Calculated properties

Q: What does r2SCAN with HSE06 band edges give for a film of largely disordered Y3Sc on alumina, with 7 interfacial O atoms per nm² (remark: a learned potential made the glass; doubtful)?
A: The EF − Ev at the interface is 5.12 eV.

Q: What does PET-MAD-S 1.6 (machine-learned potential) give for As2 Sn2 Sr1 (R-3m, #166)?
A: The atomic volume is 28.2 Å3/atom.
Experiment gives As2 Sn2 Sr1 (R-3m) a volume of 27.27 Å³/atom (diffraction).